Computed values

HSE06 predicts that Tl3HgCl5 (Fm-3m) has a theoretical min. direct gap of 3.66 eV.

r²SCAN predicts that K3VO4 (P2_13) has an atomic volume of 17.6 Å³ per atom. In experiments on K3VO4 (I-42m), the volume is 17.82 Å³/atom (diffraction).

PBE gives V4Mo3Cr2Sn (Cm) a mass per unit volume of 8.22 g/cm3, an energy relative to the most stable decomposition products of 67 meV/atom, a cohesive energy of the solid of 5.20 eV/atom and a total DOS at the Fermi energy of 0.72 per eV per atom.

revPBE+D3(BJ) gives ZnSiN2 (R3m) (-4.5% biaxial strain in the (0001) plane) an energy relative to the unstrained structure of 57.10 meV/atom and a mean in-plane stress σ_∥ (positive = tensile) of -20.99 GPa.

HSE06+D3 gives Bi2SeSF2 (P4/nmm) a ΔE_f of -1.30 eV/atom.

r2SCAN+rVV10 gives KF (Cmmm) (no spin) a mass per unit volume of 2.36 g/cm3 and a cohesive energy of the solid of 3.83 eV/atom. Experiment gives KF (Fm-3m) a cohesive energy of 175.8 kcal/mol, or 3.812 eV per atom. Experiment gives KF (cubic, Fm-3m) a density of 2.48 g/cm³ (298 K).

PBEsol predicts that NiCu5(010) surface (C2/m) (15.1 Å film) (remark: doubtful) has a N(E) within ~0.2 eV of E_F of 0.447 states/eV per atom.

HSE06 gives Li2B2Se5 (C2/c) a theoretical band gap E_g of 2.51 eV.

r²SCAN gives Mn5Co8Al3 (C2/m) a mass per unit volume of 7.37 g/cm3, a cohesive energy of the solid of 4.34 eV/atom and a total DOS at the Fermi energy of 0.38 per eV per atom.

PBE predicts that Mg5Au2P4 (P-42m) has a mass per unit volume of 4.70 g/cm3, an energy relative to the most stable decomposition products of 120 meV/atom, a cohesive energy of the solid of 2.95 eV/atom and a total DOS at the Fermi energy of 0.03 per eV per atom.

HSE06 predicts that rock-salt NaBr (Fm-3m) has a theoretical minimum direct energy gap of 5.274 eV. As measured, it has a band gap of 7.5 eV (rock-salt, approximate).

AM05 predicts that Hf2RuC (P6_3/mmc) (remark: doubtful: it includes the strain energy of another functional's geometry) has a ΔE_f of -0.56 eV/atom.

r2SCAN+U+rVV10 predicts that Mn2F5 (P2_1) has an atomic volume of 12.2 Å³ per atom.

r²SCAN predicts that OsP3 (P-1) has a mass per unit volume of 7.63 g/cm3, an energy relative to the most stable decomposition products of -19 meV/atom and a cohesive energy of the solid of 5.11 eV/atom.

r²SCAN gives SrLaCrO4 (I4mm) a ΔE_f of -3.15 eV/atom.

PBE gives HfTiSi4 (F222) a N(E) within ~0.2 eV of E_F of 0.345 states/eV per atom.

PBE gives TiMoN2 (Imm2) (-0.8% biaxial strain in the (001) plane) an energy relative to the unstrained structure of 3.216 meV/atom and a mean in-plane stress σ_∥ (positive = tensile) of -6.305 GPa.

HSE06@PBE predicts that an atomically thin sheet of 2H-WTe2 (P6_3/mmc) (3 layers) has a theoretical band gap E_g of 1.32 eV. Experimentally, WTe2 (1T') has a band gap of 0.06 eV (monolayer, film, epitaxial, approximate, spin-orbit gap, STS and ARPES).

PET-OMAD-S (machine-learned potential) predicts that TiB2 (P6/mmm) (on the lattice of ZrB2) has a lowest zone-center optical phonon frequency (negative if imaginary) of 366.0 cm-1.

r²SCAN gives LuHf4N5 (R-3m) a magnetization M of 0.00 μB per atom.

r2SCAN+rVV10 gives SrYbHf2O6 (R3) an atomic volume of 13.3 Å³ per atom.

PBEsol gives Hf2TaC3 (P-3m1) a mass per unit volume of 13.53 g/cm3, a mean nearest-neighbour distance of 2.260 angstrom, an a of 3.213 angstrom, a c lattice constant of 7.881 angstrom and an average of the 6 shortest interatomic distances from the Ta site of 2.239 angstrom.

LDA predicts that CdSnGe2O4 (Cm) has a direction-averaged hole mass m_h (harmonic mean) of 1.169 m0.

r²SCAN predicts that Zr2Ir2Cd (Immm) has a magnetization M of 0.00 μB per atom.

PBEsol+DMFT at 600 K, paramagnetic gives SrLaTiO4 (C2/m) a ratio of the DMFT effective mass to the band mass of 2.5, a DMFT-calculated electronic heat capacity coefficient per f.u. of 26.8 mJ/(mol K²), a maximum root-mean-square z component of the instantaneous local moment in DMFT of 1.35 μB, a max. long-lived local moment m_z (DMFT, PM phase) of 0.6 μB and a PM-state E_gap (DMFT) of 0.0 eV.

HSE06 gives AlSiP (Imm2) (remark: without LO-TO splitting) a maximum zone-center phonon frequency (no LO-TO splitting) of 504 cm-1.

r²SCAN predicts that MgPd2Sn (P4/mmm) has a ΔE_f of -0.63 eV/atom.

r²SCAN predicts that βII-Li3VO4 has a mass per unit volume of 2.69 g/cm3, an energy relative to the most stable decomposition products of -154 meV/atom and a cohesive energy of the solid of 5.15 eV/atom.

PBE+D3(BJ) predicts that an atomically thin sheet of BiSbS3 (R3m) (1 layer) has a cleaving energy of 0.35 J m⁻².

HSE06 gives CsZn3PI4 (P3m1) a theoretical band gap E_g of 3.24 eV.

r²SCAN predicts that xenotime YPO4 (I4_1/amd) (remark: without LO-TO splitting) has a maximum zone-center phonon frequency (no LO-TO splitting) of 1057 cm-1. In the lab, it shows a highest zone-centre phonon of 1058 cm⁻¹ (Raman).

r²SCAN gives CaIrSi3 (I4mm) a magnetization M of 0.00 μB per atom.